DFT results

formula & symmetry & system & method & atomic volume [Å³/atom] & expt. \\
\hline
Cu2Hg2SnO5 & C2/c & - & r²SCAN+rVV10 & 14 & - \\
intermetallic Mg$_{2}$Co & Fddd, orthorhombic & - & r²SCAN & 17 & - \\
scandium hafnium nitride (ScHfN) & P3m1, trigonal & - & r²SCAN & 16 & - \\
CuFeO$_{2}$ (cuprous ferrite) & R$\bar{3}$m, rhombohedral & - & r²SCAN+U & 11 & CuFeO2 (P63/mmc): volume 11.42 Å³/atom (diffraction) \\
tetragonal CuZr$_{2}$ & - & - & r²SCAN & 19 & volume 19.33 Å³/atom (diffraction) \\
BNNiSr & P4/nmm, tetragonal & - & r²SCAN & 13 & - \\
Al$_{2}$AsGa$_{2}$Sb$_{3}$ & P3m1, trigonal & - & r²SCAN+SOC & 28 & - \\
uranium cobalt germanide (UCoGe) & P6$_{3}$/mmc, hexagonal & - & GGA-PBEsol & 16 & - \\
zinc nickel selenide (ZnNi$_{5}$Se$_{8}$) & F$\bar{4}$3m, cubic & - & r²SCAN & 19 & - \\
Heusler GeLiPd$_{2}$ & - & - & PBE0 & 14 & - \\
In$_{4}$SbSe$_{3}$ & I4/mmm, tetragonal & - & PET-OMAD-S (machine-learned potential) & 25 & - \\
intermetallic Li$_{3}$CdGa & P2$_{1}$/m, monoclinic & - & r²SCAN & 17 & - \\
Nb2AuC & P63/mmc & - & r²SCAN & 15 & - \\
SbO(PO4) & P212121 & - & r²SCAN & 13 & SbO(PO4) (C2/c): volume 12.35 Å³/atom (diffraction) \\
Cd4ZnSe2Te3 & Imm2 & - & Stillinger-Weber (force field) & 30 & - \\
HfPtCuZn & F-43m & - & r²SCAN & 15 & - \\
BaAu2GaGe & I-4m2 & - & r²SCAN & 23 & - \\
intermetallic Y$_{3}$In$_{4}$Al$_{2}$ & C2/m, monoclinic & - & PET-OMat-S (machine-learned potential) & 24 & - \\
B$_{3}$BaF$_{12}$ & P6$_{3}$/m, hexagonal & - & r²SCAN & 15 & - \\
SrAuO2 & C2/m & - & r²SCAN & 16 & - \\
GePt$_{4}$Si$_{2}$SnZr$_{4}$ & Pm, monoclinic & +2.4% strain applied along the [001] axis & GGA-PBEsol & 20 & - \\
CaIn$_{2}$O$_{4}$ (calcium indate) & Cmcm, orthorhombic & - & r²SCAN & 13 & - \\
potassium calcium zinc fluoride (K$_{3}$CaZn$_{2}$F$_{9}$) & P$\bar{3}$m1, trigonal & - & r²SCAN & 14 & - \\
bismuth aluminum ruthenium oxide (BiAlRuO$_{6}$) & P4$_{2}$nm, tetragonal & - & r²SCAN & 11 & - \\